First-principles data

Formula & Symmetry & Theory & Result & experiment \\
\hline
CdSbS2Br & C2/m & HSE06+D3 & average volume per atom 23.5 Å^3/atom & volume = 24.56 Å³/atom (293 K, diffraction) \\
Mn$_2$O$_3$ & Fdd2 & r²SCAN+rVV10 & D$_{calc}$ 5.38 g/cc; energy above the convex hull of competing phases 57 meV atom⁻¹; E$_{coh}$ 5.16 eV atom⁻¹ & Mn2O3 (bixbyite, Tl2O3 type, Ia-3): density = 5.032 g/cm³ (298 K, X-ray density); Mn2O3 (phase not stated): cohesive energy = 4.71 eV per atom (heats of formation) \\
CsKI$_2$F$_4$ & C2/c & r²SCAN+rVV10 & D$_{calc}$ 4.11 g/cc; energy above the convex hull of competing phases 23 meV atom⁻¹; E$_{coh}$ 3.05 eV atom⁻¹ & - \\
NaMoF$_4$ & P2$_1$/c & r²SCAN+U & ΔH$_f$ -2.88 eV atom⁻¹ & - \\